| Formula | Symmetry | System | experimental value | Functional | Remark | Result |
|---|---|---|---|---|---|---|
| monoclinic NbCoO4 | C2/m | - | volume 11.76 Å³/atom (diffraction) | r2SCAN meta-GGA | - | average volume per atom 11.7 Å^3/atom |
| PbHfF8 | Cmmm | (010) surface | - | band alignment in G0W0 (on r2SCAN's bands) | - | surface G₀W₀ ionisation potential (IP) 12.80 eV; electron affinity χ of the lowest-energy surface from G_0W_0 6.67 eV |
| cubic RuMoSi | F-43m | - | - | DFT (PBEsol) | without LO-TO splitting | ω_max(Γ) 315 cm-1 |
| tetragonal MgBa4O5 | I4/m | - | - | r2SCAN+U | - | mass per unit volume 5.78 g/cm3 |
| trigonal Ti3CsS6 | P-31m | - | - | DFT (PBE) | - | formation enthalpy -1.45 eV per atom |
| tetragonal Hf2Ge | I4/mcm | -2.4% (001) biaxial strain | - | r2SCAN meta-GGA | - | average volume per atom 18.5 Å^3/atom |
| Cd2AuSn | F-43m | - | - | PET-OMAD-S (machine-learned potential) | - | formation enthalpy 0.01 eV per atom |
| ScPtZn | Pnma | - | - | r2SCAN+rVV10 | - | solar absorption efficiency of a flat surface 39 %; −ε′/ε″ (633 nm) 0.02; optical reflectivity at a wavelength of 633 nm 54 %; visible light transmission (VLT) at 10 nm film thickness 25 %; difference in %R between polarizations (λ = 633 nm) 11 points |
| Mg2GaNbO6 | R3 | - | - | r2SCAN meta-GGA | - | polar well depth 51.5 meV/atom |
| orthorhombic Na3ZnO5P | Pna21 | - | - | r2SCAN meta-GGA | - | formation enthalpy -2.18 eV per atom |
| hexagonal VTl3O3S | P63 | - | - | r2SCAN meta-GGA | - | mass per unit volume 5.94 g/cm3; E_compound − E_competing phases 52 meV/atom; cohesive energy 4.24 eV per atom |
| tetragonal NiCr3 | P4/mmm | - | - | r2SCAN meta-GGA | - | K0 128 GPa |
| Cs2TlScF6 | Fm-3m | - | - | r2SCAN0 | - | magnetic moment per atom 0.00 μB per atom |
| cubic AgMgLi2 | Fm-3m | - | - | DFT (PBE) | - | mass per unit volume 3.49 g/cm3; E_compound − E_competing phases 30 meV/atom; cohesive energy 1.97 eV per atom; DOS at the Fermi level 0.40 per eV per atom |
| tetragonal InScYN3 | I4mm | +2% biaxial strain parallel to (100), zero out-of-plane strain | - | PET-OMAD-S (machine-learned potential) | - | lowest optical-branch frequency at the BZ center (negative for an imaginary mode) 80.15 cm-1 |
| tetragonal Mo2Zr2CN | I-4m2 | - | - | MACE-MPA-0 (machine-learned potential) | - | average volume per atom 14.1 Å^3/atom |
| monoclinic KN3 (potassium azide) | C2/m | - | KN3 (I4/mcm): density 2.038 g/cm³ | r2SCAN meta-GGA | - | mass per unit volume 2.02 g/cm3; E_compound − E_competing phases 23 meV/atom; cohesive energy 3.97 eV per atom |
| triclinic Ti2O7C2 | P-1 | - | - | r2SCAN, of the electrons alone | - | birefringence 0.372; real part of the refractive index 2.141 |
| BiAuTe2 | P3m1 | - | - | r2SCAN+rVV10 | - | formation enthalpy -0.08 eV per atom |
| tetragonal Cu2MgCaGe2 | P4/nmm | - | - | DFT (PBEsol) | - | computed energy band gap 0.00 eV |
| PtBr4 | P2/c | - | - | r2SCAN+D4 | - | mass per unit volume 6.07 g/cm3; E_compound − E_competing phases 8 meV/atom |
| orthorhombic TlNO2 (thallium nitrite) | Amm2 | - | - | r2SCAN meta-GGA | - | average volume per atom 16.9 Å^3/atom |
| trigonal NbHfN | P3m1 | with the lattice vectors of HfMoN | - | r2SCAN meta-GGA | - | basal-plane ρe-ph at 300 K 28.52 μΩ cm; 300 K lattice-scattering resistivity along c 21.78 μΩ cm; e-ph coupling constant 0.219; electron MFP at 300 K 11.97 nm |
| tetragonal PtK2 | I4/mcm | - | - | r2SCAN+rVV10 | - | magnetic moment per atom 0.08 μB per atom |